* LuNaTe$_2$ (R-3m): hybrid DFT (HSE06) computed band gap E$_g$ 1.88 eV
* GaLaSiO (P4/nmm): DFT (r2SCAN) computed band gap E$_g$ 0.00 eV
* LiNaGeO$_3$ (P2$_1$): hybrid DFT (HSE06) computed band gap E$_g$ 5.29 eV
* CoLa$_2$Cs$_2$S$_5$ (P3m1): r2SCAN+rVV10 computed band gap E$_g$ 1.10 eV
* AlLiSi (F-43m), (110) in-plane biaxial strain of +1%: PBEsol+D3(BJ) computed band gap E$_g$ 0.00 eV
* Ti3SiC2 (P63/mmc): DFT (r2SCAN) computed band gap E$_g$ 0.00 eV; vs experiment: band gap 0 eV (a metal, no gap)
* Na3ScBr6 (P21/c): hybrid DFT (HSE06) computed band gap E$_g$ 4.58 eV
* hexagonal BiPO4 (P3121): hybrid DFT (HSE06) computed band gap E$_g$ 5.78 eV; vs experiment: BiPO4 (P21/c): band gap 3.92 eV (powder, diffuse reflectance)
* hexagonal diamond Si (P6$_3$/mmc), under 8 GPa pressure: GW (G₀W₀@PBE) computed band gap E$_g$ 0.73 eV; vs experiment: Si (4-layer polytype, P63/mmc) at ambient pressure: band gap 1.2 eV (optical transmission)
* tetragonal PdO (P4$_2$/mmc): hybrid DFT (HSE06) computed band gap E$_g$ 0.90 eV; vs experiment: optical gap 0.6 eV (298 K, diffuse reflectance)
* ordered MgSe$_{0.8}$Te$_{0.2}$ (I-4m2): DFT-LDA computed band gap E$_g$ 1.92 eV
* NbS3-I (P-1): hybrid DFT (HSE06) computed band gap E$_g$ 1.09 eV; vs experiment: band gap 1.0 eV (photoconduction edge)